orthorhombic iron monotelluride (Cmcm, orthorhombic) | DFT-PBEsol | ρ_calc: 9.108 g/cm³ | average nearest-neighbor distance: 2.574 Å | lattice constant a: 3.826 Å | unit-cell parameter b: 6.649 Å | c: 5.259 Å | mean distance d_avg of the 8 nearest atoms from the Fe site: 2.588 Å [observed: FeTe (P4/nmm): density = 6.8 g/cm³]
tetragonal Ca2Rh5AlP2 (P4/mbm, tetragonal) | DFT-r2SCAN | E_f: -0.9 eV atom⁻¹
film of CaTe (100) on GeAsSe (001) | r2SCAN+rVV10 | separation work: 0.265 J/m^2 | minimum atom–atom distance between film and substrate: 3.25 Å | interface dipole potential step ΔV: -0.0410 eV
orthorhombic SrGa2B2O7 (Cmcm, orthorhombic) | DFT-r2SCAN | average volume per atom: 12 Å³ per atom [observed: volume = 11.67 Å³/atom (diffraction)]
RbNbSe3 (Cmc21) | r2SCAN+rVV10 | average volume per atom: 28 Å³ per atom
tetragonal CoPt5 (P4/mmm, tetragonal) | EAM (force field) | lowest optical-branch frequency at the BZ center (negative for an imaginary mode): 55.93 1/cm
grattarolaite (Fe3O3(PO4)) | Meep, on r2SCAN+U with the gap of HSE06 | wire-grid polarizer extinction ratio at 248 nm: 20.1 dB | optical transmission through the wire-grid polarizer (WGP) at 248 nm: 52 %
orthorhombic GdNiC2 (Amm2, orthorhombic) | DFT-r2SCAN | average volume per atom: 12 Å³ per atom
monoclinic Sr4PdGa (C2/c, monoclinic) | DFT-r2SCAN | mean Bader atomic volume of strontium: 28.0 Å3 | mean Bader atomic volume of palladium: 44.7 Å3 | mean Bader atomic volume of gallium: 63.5 Å3
monoclinic CaSbF5 (C2/c, monoclinic) | DFT-r2SCAN | E above hull: 164 meV/atom | cohesive energy of the solid: 4.36 eV atom⁻¹ | ρ_calc: 3.43 g/cm³ | E_form (SOC): -3.065 eV atom⁻¹
orthorhombic Sr2ZnAsP (Cmc21, orthorhombic) | r2SCAN + SOC | Seebeck coefficient Sa of the undoped material at 600 K: -158 uV/K | Seebeck coefficient Sa of the undoped material at 900 K: -213 uV/K | Seebeck coefficient Sb of the undoped material at 600 K: -97 uV/K | Seebeck coefficient Sb of the undoped material at 900 K: 128 uV/K | Seebeck coefficient along c at zero doping and T = 600 K: -666 uV/K | Seebeck coefficient along c at zero doping and T = 900 K: -402 uV/K
monoclinic RbAgPuCl5 (C2/c, monoclinic) | r2SCAN+U | net spin moment: 0.6 μ_B/atom